Crystal & Space group & Case & measured & Theory & Bulk modulus [GPa] \\
\hline
Pb₄Ga₄GeS₁₂ & P4̄2₁c & - & - & r²SCAN & 29 \\
2H-BaMnO₃ & P6₃/mmc & - & - & r2SCAN+U & 93 \\
AlB2-type TaB₂ & - & - & bulk modulus = 336.3 GPa (AlB2-type hexagonal, powder, equation of state from high-pressure X-ray diffraction) & r²SCAN & 317 \\
La₃Si₂O₈Cl & C2/c & - & - & r²SCAN & 108 \\
SnTeS & P42mc & - & - & rVV10 & 28 \\
Au₄In₃Sn₂Sb & P3m1 & - & - & r2SCAN+rVV10 & 84 \\
C40 TiSi₂ & P6₂22 & - & TiSi2 (Fddd): bulk modulus = 148.9 GPa (single crystal, Hill average of Nakamura's measured elastic constants) & r²SCAN & 151 \\
ZrTa₂Ti₃Sn₃ & Amm2 & in the unit cell of Hf₂ZrTi₃Sn₃ & - & PET-MAD-S 1.6 (machine-learned potential) & 105 \\